Computed values

r2SCAN+D3(BJ) run on monoclinic Ti2STe3 [No. 6] finished: electronic density of states near the Fermi level (within about 0.4 eV) = 0.418 states/eV per atom
r2SCAN run on cubic U3As4 [No. 220] finished: electronic density of states near the Fermi level (within about 0.4 eV) = 0.970 states/eV per atom, spin polarisation of the electronic states near the Fermi level = 84.56 %, largest on-site spin moment = 2.127 μB [expt.: ordered moment 1.82 μB (for U, by neutron diffraction)]
PBEsol run on orthorhombic YLa3Sb4 [No. 65], neutral antimony vacancy (next to 5 La and 1 Y), supercell of 32 atoms finished: electronic density of states near the Fermi level (within about 0.4 eV) = 0.316 states/eV per atom
SG4 run on monoclinic Rh3GeBi2 [No. 8] finished: electronic density of states near the Fermi level (within about 0.4 eV) = 0.545 states/eV per atom
r2SCAN+rVV10+SOC run on trigonal Hf7TaN4 [No. 156], (0001)-plane biaxial strain: +0.8% finished: electronic density of states near the Fermi level (within about 0.4 eV) = 0.520 states/eV per atom
PBEsol run on MoPd2Cu [Fmmm] (remark: doubtful: it relaxed to a cell whose proportions differ from the given one's by over 8%) finished: electronic density of states near the Fermi level (within about 0.4 eV) = 0.890 states/eV per atom
PBEsol run on cubic RuKCsI6 [No. 216], superlattice, 1/1 stacking finished: electronic density of states near the Fermi level (within about 0.4 eV) = 0.846 states/eV per atom, spin polarisation of the electronic states near the Fermi level = -38.79 %, largest on-site spin moment = 1.212 μB
PBEsol run on monoclinic Al4SbN3 [No. 8] (remark: doubtful) finished: electronic density of states near the Fermi level (within about 0.4 eV) = 0.226 states/eV per atom
r2SCAN run on MnIrPt2 [P4/mmm], neutral Mn-on-Pt antisite, 32-atom cell finished: electronic density of states near the Fermi level (within about 0.4 eV) = 0.747 states/eV per atom, spin polarisation of the electronic states near the Fermi level = 5.90 %, total spin magnetic moment of the cell = 2.963 μB, largest on-site spin moment = 3.998 μB
GAM run on SnHf3Se6Te2, 2D sheet finished: electronic density of states near the Fermi level (within about 0.4 eV) = 0.171 states/eV per atom
r2SCAN+SOC run on cubic In2La6O [No. 225], neutral antisite lanthanum on the indium sublattice, supercell of 36 atoms finished: electronic density of states near the Fermi level (within about 0.4 eV) = 1.105 states/eV per atom
HSE12+SOC run on IrO2 [Pa-3] finished: electronic density of states near the Fermi level (within about 0.4 eV) = 0.402 states/eV per atom